iron monotelluride (FeTe) (space group P6_3/mmc) / SevenNet-0 (machine-learned potential) / volume per atom: 18.3 Å³/atom; vs experiment: volume 17.67 Å³/atom (diffraction)
Ba2SrSc2O6 (space group I4/mmm) / r2SCAN / volume per atom: 16.0 Å³/atom
PbTcF6 (space group C2/m) / r2SCAN / volume per atom: 18.4 Å³/atom
MoNi4Pt5 (space group P4/mmm) / r2SCAN / volume per atom: 13.5 Å³/atom
In2Ag2SnSb (space group P4mm) / r²SCAN+rVV10 / volume per atom: 23.7 Å³/atom
WMoRhAl9 (space group P312) / r2SCAN / volume per atom: 14.9 Å³/atom
NaGa4SnSb3 (space group P-43m) / r²SCAN+rVV10 / volume per atom: 27.2 Å³/atom
Mn2TiV3(PO4)6 (space group P1) / r²SCAN+U / volume per atom: 12.3 Å³/atom
YIr2Al3 (space group P6/mmm) / LDA / volume per atom: 16.5 Å³/atom
MgBe2ZnS4 (space group P-42m) / PBEsol / volume per atom: 17.3 Å³/atom
MgHg2Zn2Te5 (space group I-4m2) / r2SCAN / volume per atom: 32.3 Å³/atom
LaYIrO5 (space group P2_1) / r2SCAN / volume per atom: 12.4 Å³/atom
LiHfIrSi (space group F-43m) / r2SCAN / volume per atom: 14.5 Å³/atom
BiAlO3 (space group Pmc2_1) / r2SCAN / volume per atom: 11.7 Å³/atom
Ga2Al2As3Bi (space group Cm) / PET-MAD-S 1.6 (machine-learned potential) / volume per atom: 25.0 Å³/atom
YSc12Al3 (space group P4/mmm) / r2SCAN / volume per atom: 23.2 Å³/atom